Computed values

| formula | space group | system | experiment | functional | result |
|---|---|---|---|---|---|
| V2MoAl | P42/mmc | -1.5% uniaxial strain along [110] | - | DFT (PBEsol) | calculated bandgap energy 0.00 eV |
| Pb$_2$NbTaO$_6$ | P4/mmm, tetragonal | at a pressure of 4 GPa | - | PBEsol+DMFT | largest long-lived d-shell local moment in the paramagnetic state 0.242 μB; largest unscreened (instantaneous) d-shell local moment 1.516 μB; ratio of the quasiparticle effective mass to the band mass 1.147 |
| NbTi2SnS8 | C2 | sheet, 3 layers | - | r2SCAN+D3(BJ) | cleavage energy E$_{cl}$ 0.39 J m-2 |
| monoclinic Ta$_6$S(001) grown on orthorhombic Y$_3$GaO$_6$(110) | - | - | - | r2SCAN+rVV10 | d$_{min}$ (film–substrate) 2.01 Å; interface dipole (ID) 1.43 eV |
| NbV$_2$P | Cmcm, orthorhombic | - | - | r2SCAN+rVV10 | calculated density 6.74 g/cm3; formation energy ΔE$_{cp}$ relative to the most competing phases -31 meV atom⁻¹; atomization energy per atom 5.85 eV per atom; N(E$_F$) 0.50 per eV per atom |
| Gd$_5$Fe$_2$B$_6$ | R$\bar{3}$m, rhombohedral | - | - | DFT (PBEsol) | minority-spin transport electron-phonon coupling constant 0.14 |
| K$_2$MgNp$_2$Se$_6$ | C2/m, monoclinic | - | - | HSE06 hybrid DFT | calculated bandgap energy 2.55 eV |
| manganese telluride | Cmc2$_1$, orthorhombic | under biaxial strain of -1.2% in the (100) plane | unstrained MnTe (P63/mmc): band gap = 1.27 eV | DD-RSH-CAM | calculated bandgap energy 3.10 eV |